First-principles data

Formula & Symmetry & System & measured & Theory & Cell volume per atom [Å³ per atom] \\
\hline
wolframite-type MgWO4 & P2/c & +1.6% biaxial strain in the (001) plane & unstrained MgWO4 (P2/c): volume = 11.00 Å³/atom (diffraction) & r²SCAN & 11.2 \\
monoclinic CsNaZnS2 & C2/c, no. 15 & under uniaxial strain of -3% in the [100] direction & - & MACE-MPA-0+D3(BJ) (machine-learned potential) & 25.7 \\
rhombohedral ScTi3Ni4 & R-3m, no. 166 & - & - & r²SCAN & 14.1 \\
triclinic VMoO5F & P-1, no. 2 & - & - & r2SCAN+U & 12.7 \\
AgAuCuVTe4 & P222 & - & - & OFR2 & 28.3 \\
rhombohedral Pb2Sn2MgSe5 & R3m, no. 160 & - & - & r²SCAN & 26.9 \\
tetragonal ordered HfTa0.5Nb0.5Ge & P-4m2, no. 115 & - & - & PBEsol & 17.9 \\
tetragonal ordered CuGa0.5Al0.5S2 & I-4, no. 82 & - & - & r2SCAN+rVV10 & 18.3 \\
orthorhombic La2Ni2Zn & Immm, no. 71 & - & - & r2SCAN+rVV10 & 20.0 \\
orthorhombic BaCaPd2O5 & Cmc21, no. 36 & - & - & r²SCAN & 13.7 \\
trigonal Li7Au2 & P-31m, no. 162 & - & - & LDA & 15.6 \\
YScN2 & P4/mmm & 1 + 1 superlattice & - & PET-OMat-S (machine-learned potential) & 13.2 \\